With r2SCAN+rVV10 with HSE06 band edges, we obtain for Y2SiO5(20-1) with a MgF2(100) overlayer, coincidence cell 2 a valence offset (film less substrate) of -3.16 eV and a conduction offset (film less substrate) of -0.0837 eV. Calculations on Ba3Mn2O8 in R-3m with r2SCAN+U yield a rms displacement along one axis at 298 K (Ba) of 0.102 Å, a rms displacement along one axis at 298 K (Mn) of 0.079 Å and a rms displacement along one axis at 298 K (O) of 0.123 Å. Calculations on BrCl3Sb4Se4 in P3m1, no. 156 (uniaxial [1-100] strain of -3.6%, laterally clamped) with GW (G0W0@r2SCAN) yield a calculated smallest direct gap of 1.545 eV. Calculations on Ba2In2O5(100)/Ba2BiSbO6(01-12) with r2SCAN+rVV10 yield a shortest distance across of 2.18 Å. Experiment gives AlNTi2 (P63/mmc) a resistivity of 39 μΩ cm (295 K) and a resistivity of 25 μΩ cm (MAX phase, 300 K, residual resistivity ratio 8.5). Calculations on AlNTi2 in P63/mmc, no. 194 with r²SCAN yield a resistivity at 300 K (a) of 16 μΩ cm and a resistivity at 300 K (c) of 24 μΩ cm. With r²SCAN, we obtain for Be2ZnHg5S8 in C2 a hole mass (harmonic mean over directions) of 0.314 m_e. With r²SCAN, we obtain for Li2S4SbTb in P2/m, no. 10 an energy of formation of -1.42 eV/atom. Calculations on Al3Lu9O2S in P-3m1, no. 164 with r²SCAN yield an energy of formation of -1.19 eV/atom. With r²SCAN, we obtain for HfSc2Zr in R3m, no. 160 a states at Fermi level with spin-orbit coupling of 1.16 per eV per atom and a cohesive energy with spin-orbit coupling of 4.85 eV/atom. Calculations on C4H11NO3S in P21/c with r2SCAN+rVV10 shifted to the HSE06 gap yield a refractive index at 589 nm (at 29° from a) of 1.58, a refractive index at 589 nm (along b) of 1.59 and a refractive index at 589 nm (at 30° from c) of 1.59. Calculations on CCuNSe in P63mc, no. 186 with MACE-MPA-0 (machine-learned potential) yield an energy of formation of 0.17 eV/atom. With r²SCAN, we obtain for Mo6V5W in Immm, no. 71 a nearest neighbours (V–Mo) of 2.64 Å and a nearest neighbours (W–Mo) of 2.68 Å.